Simulation summary

hybrid DFT (HSE06) predicts that Hf2WPt (Cmmm) has a volume of 18.2 Å3/atom.
DFT (r2SCAN) predicts that Ta4CuIrAl4 (Amm2) has a volume of 15.6 Å3/atom.
r2SCAN+U gives LaCo<sub>2</sub>PaO<sub>6</sub> (R-3, No. 148) a volume of 14.9 Å3/atom.
r2SCAN+rVV10 predicts that MgY<sub>2</sub>GeO<sub>6</sub> (R-3, No. 148) has a volume of 10.8 Å3/atom.
r2SCAN+rVV10 predicts that TaCo<sub>3</sub>CuAs<sub>4</sub> (Pm, No. 6) has a volume of 13.9 Å3/atom.
PET-OMat-S (machine-learned potential) predicts that In<sub>4</sub>Al<sub>2</sub>NAs<sub>5</sub> (P3m1, No. 156) has a volume of 25.1 Å3/atom.
DFT (PBEsol) gives ScTi<sub>2</sub>Fe<sub>3</sub> (P4/mmm, No. 123) a volume of 13.0 Å3/atom.
DFT (r2SCAN) gives HgPdF<sub>5</sub> (C2/c, No. 15) a volume of 14.6 Å3/atom.
DFT (r2SCAN) gives NbCoB<sub>3</sub> (Cmcm, No. 63) (without spin polarization) a volume of 8.7 Å3/atom.
r2SCAN+SOC gives CdY<sub>2</sub>Ag (P4/mmm, No. 123) a volume of 24.9 Å3/atom.
PET-OMat-S (machine-learned potential) predicts that PbHg<sub>4</sub>S<sub>5</sub> (I4/mmm, No. 139) (under 1 GPa) has a volume of 22.5 Å3/atom.
Measurements on ZrMnSi2 (Immm) find a volume of 14.72 Å³/atom (diffraction). DFT (r2SCAN) predicts that ZrMnSi<sub>2</sub> (Immm, No. 71) has a volume of 14.8 Å3/atom.
r2SCAN+SOC gives Ir<sub>4</sub>Cu<sub>3</sub> (R3, No. 146) (under 20 GPa) a volume of 12.4 Å3/atom.
DFT (r2SCAN) predicts that MgS2O7 (Pa-3) has a volume of 14.0 Å3/atom.
DFT (r2SCAN) predicts that ordered Mg<sub>0.5</sub>Zn<sub>0.5</sub>Cu<sub>2</sub>Ga (P4/mmm, No. 123) has a volume of 13.3 Å3/atom.
DFT (r2SCAN) gives LaNiAs (P6<sub>3</sub>/mmc, No. 194) a volume of 20.5 Å3/atom.
r2SCAN+D3(BJ) predicts that KZrO<sub>3</sub> (C2/m, No. 12) has a volume of 14.3 Å3/atom.
DFT (r2SCAN) gives Ga<sub>2</sub>NAs (P-4m2, No. 115) a volume of 16.3 Å3/atom.
DFT (r2SCAN) gives La<sub>12</sub>Co<sub>7</sub>Al (R-3, No. 148) a volume of 27.6 Å3/atom.
DFT (PBEsol) gives Ca<sub>2</sub>ScWS<sub>3</sub>O<sub>3</sub> (P1, No. 1) a volume of 16.8 Å3/atom.
DFT (r2SCAN) gives Zr<sub>2</sub>FeP<sub>2</sub> (C2/m, No. 12) a volume of 16.2 Å3/atom.
Experiment gives GaPO4 (P3121) a volume of 12.60 Å³/atom (173 K, diffraction). MACE-MPA-0 (machine-learned potential) gives GaPO<sub>4</sub> (P6<sub>2</sub>22, No. 180) a volume of 15.5 Å3/atom.
When CsCr3O8 (Pnma) is measured, the volume is 15.12 Å³/atom (diffraction). r2SCAN+U predicts that CsCr<sub>3</sub>O<sub>8</sub> (P-3m1, No. 164) has a volume of 17.1 Å3/atom.
r2SCANh gives ordered BeCdSi<sub>2</sub>As<sub>3.875</sub>P<sub>0.125</sub> (P1, No. 1) a volume of 21.2 Å3/atom.